Simulation summary

## YHf₂In₄ [I4/mmm]
r²SCAN results
EFG V_zz (Y): 8.04 ×10²¹ V/m²
EFG asymmetry (Y): 0.00
EFG V_zz (Hf): -19.0 ×10²¹ V/m²
EFG asymmetry (Hf): 0.00
magnitude of C_Q(Hf): 1549 MHz
highest-frequency Hf NQR line: 332 MHz

## Ba₂Au₃Ge [Pmm2]
r²SCAN results
ħω_p: 3.22 eV
RMS Fermi velocity: 4.82 ×10⁵ m/s
ρλ: 24.5 ×10⁻¹⁶ Ω m²
smallest principal plasma frequency: 2.83 eV
maximum plasma energy ħω_p: 3.87 eV
ρλ product along the best axis: 19.4 ×10⁻¹⁶ Ω m²

## Ni2AsSe2, sheet, two layers, parallel, Se over As
MVS results
density of states within about 0.2 eV of the Fermi energy: 0.474 states/eV per atom

## Cs₂LiMnO₄ [Cmc2₁]
r2SCAN+U results
remark: the magnetic order is undecided
magnetization M: 0.0 μ_B/atom

## BiMnCl₆ [C2]
r2SCAN+U+rVV10 results
number of electrons in occupied 6s states per Bi atom: 2.0
occupied Bi 6s band center relative to the valence band maximum: -9.08 eV
number of electrons in occupied 6p states per Bi atom: 1.8
number of electrons in occupied 3d states per Mn atom: 5.1
occupied Mn 3d band center relative to the valence band maximum: -3.85 eV
number of electrons in occupied 3p states per Cl atom: 5.4

## Ca₃(AsO₄)₂ [R-3m]
r²SCAN results
EFG V_zz (As): -1.67 ×10²¹ V/m²
EFG asymmetry (As): 0.00
magnitude of C_Q(As): 12.6 MHz
highest-frequency As NQR line: 6.30 MHz

## KRbTl₂O₂ [Cm]
r²SCAN results
lowest zone-centre optic mode frequency (negative when imaginary): 51.16 1/cm
direction-averaged optical dielectric constant: 4.540
polarization-averaged long-wavelength refractive index: 2.131

## NiPtAl2 [Fm-3m]
LDA results
theoretical band gap E_g: 0.0 eV

## CaZn₂F₆ [P-31m], (10-10) surface, outermost layer 2 F, subsurface Zn
r²SCAN results
energy separation of unfilled surface states below the conduction-band bottom: 0.16 eV
azimuthally averaged tensile surface stress: 0.6 N/m

## La₂Pd₂Pt₆P [Amm2]
r²SCAN results
reflectivity at 450 nm: 53 %
reflectivity at 550 nm: 57 %
reflectivity at 633 nm: 59 %
reflectivity at 650 nm: 59 %

## amorphous Al₀.₇₄Si₀.₂₆O₁.₆₃
r2SCAN+rVV10 results
remark: a learned potential made the glass
⟨Z*⟩ of Al: 2.76 e
⟨Z*⟩ of O: -1.76 e
⟨Z*⟩ of Si: 3.15 e

## K2CuNbSe4 [Fddd], at 300 K
r2SCAN+rVV10 results
median group speed of heat-carrying modes in the direction of poorest heat conduction: 1.2 km s⁻¹
τ_median of heat carriers along the axis of smallest κ: 11 ps

## CaNi₄In₆ [I-42m]
r²SCAN results
colour parameter L*: 80
CIELAB red-green coordinate a*: 0.00
CIELAB yellow-blue coordinate b*: -1
C*: 1

## PbZrO₄ [I4₁md]
r2SCAN + spin-orbit coupling results
σ/τ (undoped, 900 K): 0.0017 ×10¹⁸ per Ω m s

## Mg₂CdZnSe₄ [I-42m]
r2SCAN+rVV10 and r2SCAN results
elastic stiffness constant C11: 70.6 GPa
elastic stiffness constant C12: 48.8 GPa
elastic stiffness constant C13: 48.1 GPa
elastic stiffness constant C33: 68.0 GPa
elastic stiffness constant C44: 26.9 GPa
elastic stiffness constant C66: 27.5 GPa

## Sr₃FeSbO₇ [I4mm]
r2SCAN+U results
logarithmic derivative of the magnetic moment with respect to volume: 0.07
K: 116 GPa

## AuGaS₂ [Cc]
r²SCAN results
NLO coefficient d_powder: 18.5 pm/V
maximum SHG coefficient d for parallel pump and harmonic polarizations: 30.6 pm/V
nonlinear optical Miller delta δ_M: 0.092 pm/V

## La₃MnFeS₇ [P6₃]
r²SCAN results
minimum iron–sulfur bond distance d_min: 2.23 angstrom
minimum manganese–sulfur bond distance d_min: 2.56 angstrom
minimum lanthanum–sulfur bond distance d_min: 2.87 angstrom

## wurtzite AlN, Ge–Sc defect pair (Ge_Al–Sc_Al)
HSE06 results
M_tot (q = +1): 0 Bohr magnetons
M_tot (q = -1): 0 Bohr magnetons

## BaCdAsF [P4/nmm], p-type carriers
r2SCAN + spin-orbit coupling results
highest power factor normalised by the relaxation time at 300 K: 8.8 ×10¹⁰ W/(m K² s)
highest power factor normalised by the relaxation time at 600 K: 26 ×10¹⁰ W/(m K² s)
highest power factor normalised by the relaxation time at 900 K: 42 ×10¹⁰ W/(m K² s)

## CuPt-ordered InGaAs2 [R3m]
r2SCAN+rVV10 shifted to the HSE06 gap results
refractive index in the long-wavelength limit: 3.46
electronic contribution to the dielectric constant: 12.0
index of refraction n for 589 nm light: 3.94
birefringence in the long-wavelength limit: 0.061
birefringence (λ = 589 nm): 0.056
direct-transition absorption onset at α = 1 × 10⁴ cm⁻¹: 0.57 eV

## Ce₂CmO₆ [P-3m1]
r²SCAN results
ε′(633 nm): 9.2
ε_2 at 633 nm: 2.5

## BeCrCm₃S₇ [P6₃]
r²SCAN results
minimum beryllium–sulfur bond distance d_min: 2.11 angstrom
minimum chromium–sulfur bond distance d_min: 2.40 angstrom
d_NN(Cm–S): 2.71 angstrom

## B20 CoSi [P2₁3]
PET-OMat-S (machine-learned potential) results
lowest zone-centre optic mode frequency (negative when imaginary): 180.3 1/cm

## chalcopyrite ZnGeAs2 [I-42d]
r²SCAN results
B_0: 70 GPa

## I-42d CdSnAs2(110) on F-43m InP(110)
r2SCAN+rVV10 with HSE06 band edges results
remark: not checked against measurements
ΔE_v (CdSnAs₂ relative to InP): 0.52 eV
ΔE_c (CdSnAs₂ relative to InP): -0.67 eV

## anatase TiO2 [I41/amd]
r²SCAN results
mean atomic volume: 11 Å³/atom
expt.: volume 11.35 Å³/atom (298 K, diffraction)

## CuCr(PO₄)₂ [P2₁/m], at 300 kelvin
r2SCAN+U results
lattice thermal conductivity along the a axis: 7.9 W/(m·K)
lattice thermal conductivity κ_l in the b direction: 8.3 W/(m·K)
c-axis lattice thermal conductivity: 8.2 W/(m·K)

## SrAg₂Zn₁₀ [Fmmm]
r²SCAN results
unscreened intraband plasma energy: 6.06 eV
lowest principal unscreened plasma frequency: 5.23 eV
lowest-energy plasmon: 10.46 eV
plasmonic FOM (−Re ε/Im ε) at 633 nm: 1.0
solar absorptivity of the opaque material: 22 %
T_lum (film thickness 10 nm): 21 %

## Ti₃Zn₂N [P4₁32]
r²SCAN results
logarithmic derivative of the magnetic moment with respect to volume: 2.35
K: 156 GPa

## Rb₄AlIn₂GaAs₄O₂ [P1]
PBEsol results
remark: doubtful
harmonic average of the effective mass of holes over crystal directions: 0.355 m0

## In₄Al₂NAs₅ [Pm]
HSEsol results
mean atomic volume: 23 Å³/atom